Formula & Symmetry & System & Method & Calculated energy band gap [eV] & experiment \\
\hline
orthorhombic CsAuHgTe$_2$ & Cmme, #67 & - & evGW0@PBEsol & 1.6 & - \\
rhombohedral Na$_3$NpPu$_3$S$_8$ & R$\bar{3}$m, #166 & - & HSE06 & 2.0 & - \\
Cd2Hf(CN2)N2 & P-3m1 & - & HSE06 & 1.3 & - \\
r-boron nitride & - & under biaxial strain of -0.75% in the (0001) plane & r2SCAN+rVV10 & 4.7 & unstrained BN (3-layer polytype, R3m): optical gap 5.95 eV (8 K, micro-photoluminescence) \\
TiV3 & Fm-3m & - & r2SCAN & 0.0 & - \\
GdYTi$_2$O$_7$ & Fd$\bar{3}$m, #227 & random mixed crystal & HSE06 & 4.5 & - \\
tetragonal Cs$_2$CaMgAs$_2$ & P$\bar{4}$m2, #115 & - & HISS & 2.1 & - \\
NiAs-type magnesium telluride & - & +2% strain along [11$\bar{2}$0], no Poisson relaxation & HSE06 & 1.4 & unstrained MgTe (F-43m): band gap 3.5 eV (quoted in the Experimental column of Table 1) \\
GaAlPAs & Pmm2 & +1.5% biaxial strain in the (100) plane & WC & 1.0 & - \\
tetragonal AuInSe$_2$ & P4$_2$/m, #84 & - & HSE06 & 3.0 & - \\
A15 trivanadium silicide & - & +1.5% strain along [111], no Poisson relaxation & PBEsol & 0.0 & unstrained V3Si (Pm-3n): band gap 0 eV (a metal, no gap) \\
cubic LaOH(110) & F$\bar{4}$3m, #216 & t$_{film}$ = 11.9 Å & PBEsol & 3.1 & - \\
triclinic Fe$_3$(P$_2$O$_7$)$_2$ & P1, #1 & - & HSE06 & 1.5 & - \\
hexagonal Y$_3$CoAl$_3$Si$_2$ & P$\bar{6}$2m, #189 & - & r2SCAN & 0.0 & - \\
tetragonal Ag$_4$InSn$_2$Sb & I4/mmm, #139 & - & rVV10 & 0.0 & - \\
Ti6MoZn5 & Cmmm & - & r2SCAN & 0.0 & - \\